First-principles data

Formula, Symmetry, System, Functional, Remark, Vacuum work function [eV], lab value
YNi2Si2 (100), "I4/mmm, No. 139", 6.0 Å slab, PBE, -, 4.19, -
B2 HfRu, Pm-3m, "(110) surface, 13.6 Å film", PBEsol, -, 4.36, -
WNbSi4 (001), "I41/amd, No. 141", 16.0 Å slab, PBEsol, -, 4.31, -
Li2CuSn (110), "F-43m, No. 216", -, r2SCAN, -, 4.01, -
PdSe2, Pa-3, "(001) surface, 12.5 Å film", LDA, -, 5.12, "PdSe2 (puckered pentagonal layered, Pbca): work function 4.88 eV (film, 20 layers, Kelvin probe force microscopy)"
α-Ti (0001), -, 11.5 Å slab, PW91, -, 3.96, work function 4.45 eV ((0001) face)
CsLi2Pt3 (10-10), "P6/mmm, No. 191", -, PBE, -, 2.55, -
SrPtP (10-1), "P21/c, No. 14", -, r2SCAN, -, 3.12, -
BaAg2Ge2 (103), "I4/mmm, No. 139", -, PBE, -, 3.44, -
SrAg2Si2 (100), "I4/mmm, No. 139", 6.5 Å slab, LDA, -, 4.11, -
PtPdGeSi, P21/m, "(010) surface, 7.2 Å film", r2SCAN, -, 4.77, -
Sc2OsTl, Fm-3m, (100) surface, r2SCAN+rVV10, -, 3.63, -
WSSe, -, "Bi_Se in a sheet, x_Bi = 25%", HSE06, doubtful, 4.54, -
ZrSnS2Se2, -, sheet, PBEsol, -, 6.15, -
LiPtAl2 (111), "Fm-3m, No. 225", -, PBE, -, 3.37, -
trigonal Te, P3121, "(0001) surface, 8.0 Å film", RPBE+D3, -, 4.64, "Te (trigonal, P3121): work function 4.69 eV (ceramic, ultraviolet photoelectron spectroscopy)"